Computed values

| compound | symmetry | case | method | remark | result | expt. |
|---|---|---|---|---|---|---|
| ScSnSe₃ | Cmc2₁ | - | r2SCAN+rVV10 | - | enthalpy of formation -1.14 eV/atom | - |
| TlBiTe₂ | R3̄m | based on the r²SCAN-rVV10 crystal structure | PBEsol-1/2 | - | calculated smallest direct gap 1.33 eV | - |
| In4PSb3 | I-42m | - | PET-OMAD-S (machine-learned potential) | - | enthalpy of formation -0.09 eV/atom | - |
| MnGe(BO₃)₂ | R3̄ | at 600 kelvin | r2SCAN+U | - | lattice thermal conductivity κ_L 6.2 W m-1 K-1; lattice thermal conductivity without isotope scattering 6.3 W m-1 K-1; lattice thermal conductivity of a polycrystal with 100 nm grains 4.9 W m-1 K-1; lattice thermal diffusivity (D_lat) 1.6 mm²/s; constant-volume volumetric heat capacity ρc_v 3.78 MJ/(m³ K); heat-capacity-weighted relative anharmonic linewidth (% of phonon frequency) 2.2 | - |
| Cu₂NiSiO₅ | C2/m | - | r2SCAN+U shifted to the HSE06 gap | - | 589 nm refractive index along an indicatrix axis inclined at 59° to a 1.93; refractive index at 589 nm for light polarized along b 1.97; refractive index (589 nm, 30° from c) 1.99 | - |
| TiFe5Al4 | P4/mmm | - | r2SCAN | - | bulk elastic modulus 139 GPa | - |
| melt-quenched amorphous Al₀.₅N₀.₅ | - | Mo on the Al site (Mo_Al), mean of the individual site values | HSE06 | this method missed its lab check in oxides; a learned potential made the glass | ε_vert(+3→+2) − E_VBM 1.08 eV; unrelaxed charge transition level, energy below E_CBM, +3 → +2 in the +3 geometry 2.44 eV; ε_vert(+2→+1) − E_VBM 2.02 eV; unrelaxed charge transition level, energy below E_CBM, +2 → +1 in the +2 geometry 1.49 eV; ε_vert(+1→+2) − E_VBM 0.22 eV; unrelaxed charge transition level, energy below E_CBM, +1 → +2 in the +1 geometry 3.29 eV | - |
| Ga2CS | P-4m2 | on the lattice of Al2CS | r2SCAN | - | CBM effective mass 0.27 mₑ | - |
| CsWCl₆ | C2/c | - | r2SCAN+U+rVV10 | - | magnetization M 0.00 μB per atom | - |
| wurtzite GaN | P6₃mc | - | r2SCAN+rVV10 | - | calculated VBM–CBM gap 2.36 eV | band gap = 3.4 eV (hexagonal) |
| Ga2CrVO6 | R3 | - | r2SCAN+U | - | number of 4s electrons per gallium atom in filled states 0.5; gallium 4s band centre (filled states only, valence band top at zero) -7.32 eV; number of 4p electrons per gallium atom in filled states 0.7; gallium 4p band centre (filled states only, valence band top at zero) -5.45 eV; number of 3d electrons per chromium atom in filled states 4.1; chromium 3d band centre (filled states only, valence band top at zero) -2.82 eV | - |
| NiSbF | Pmmn | (010)-oriented surface, top layer NiSbF, then NiSbF | r2SCAN | - | mean in-plane tensile surface stress -2.3 N/m | - |
| Mg₃Fe₃(PO₄)₄ | P1 | - | r2SCAN+U shifted to the HSE06 gap | - | n(0) 1.62; high-frequency dielectric constant ε_∞ 2.63; optical constant n at 589 nm 1.64; long-wavelength Δn 0.027; birefringence value (Δn) at λ = 589 nm 0.029; Abbe no. 58 | - |
| CsNO₂ | P3₁21 | Ca on the Cs site (Ca_Cs) | r2SCAN with HSE06 band edges | - | zero-phonon line for hole capture in charge state 0 2.98 eV; structural relaxation energy after a defect of charge 0 captures a hole 0.68 eV; average phonon energy ⟨ħω⟩ for hole trapping at a defect of charge 0 115 meV; classical barrier for nonradiative hole capture in charge state 0 1.93 eV; luminescence band maximum for radiative capture of a hole by the defect with charge 0 2.29 eV | - |
| La3CuSnS7 | P63 | - | r2SCAN | - | number of 5d electrons per lanthanum atom in filled states 1.7; number of 4f electrons per lanthanum atom in filled states 0.2; lanthanum 4f band centre (filled states only, valence band top at zero) -1.57 eV; number of 3d electrons per copper atom in filled states 9.7; copper 3d band centre (filled states only, valence band top at zero) -1.49 eV; number of 5s electrons per tin atom in filled states 1.1 | - |
| MgMo₂O₇ | P1̄ | - | r2SCAN | - | average volume per atom 12.8 Å3/atom | MgMo2O7 (P21/c): volume = 15.68 Å³/atom (diffraction) |
| V₆MoRu | P4/mmm | - | r2SCAN | - | average volume per atom 13.4 Å3/atom | - |
| LaRu₂SbN | Cmcm | (131)-oriented surface | r2SCAN | - | surface formation energy 1.34 J/m² | - |
| SrLaZn₂Si₂ | P3̄m1 | (101̄0)-oriented surface, top layer half a plane of SrLa, then ZnSi | r2SCAN | - | mean in-plane tensile surface stress 0.5 N/m | - |
| RbCoInCl₆ | C2 | - | r2SCAN+U+rVV10 shifted to the HSE06 gap | - | direct absorption onset at α = 1 μm⁻¹ 4.53 eV; calculated absorption threshold measured from the band-gap energy 0.16 eV; direct absorption onset at α = 10 μm⁻¹ 5.68 eV; α_direct at λ = 589 nm 0.00 per μm; limiting efficiency of a 0.5-micrometre-thick solar cell based on the direct absorption spectrum 0.0 % | - |
| Ag₂B₄O₇ | Fdd2 | - | HSE06 | - | calculated VBM–CBM gap 3.97 eV | - |
| GdRh3B2 | P6/mmm | - | PBEsol | - | majority-spin plasma energy 3.4 eV; N(E_F) for majority spin 0.27 per eV per atom; majority-spin electron–phonon coupling constant λ 0.75; λ_tr (majority spin) 0.85; spin-resolved plasma frequency (minority channel) 3.5 eV; minority-spin density of states at the Fermi level 0.25 per eV per atom | - |
| EuCu | Pm3̄m | - | r2SCAN | - | Eu 5d PDOS at E_F (states/eV/Eu atom) 0.91; Eu 4f PDOS at E_F (states/eV/Eu atom) 0.70; Cu 3d PDOS at E_F (states/eV/Cu atom) 0.074 | - |
| Ca₂AuGa₁₂ | P4/mmm | - | r2SCAN | - | mean Bader basin volume V_Bader of Ca 14.7 Å3; mean Bader basin volume V_Bader of Au 23.9 Å3; mean Bader basin volume V_Bader of Ga 20.1 Å3 | - |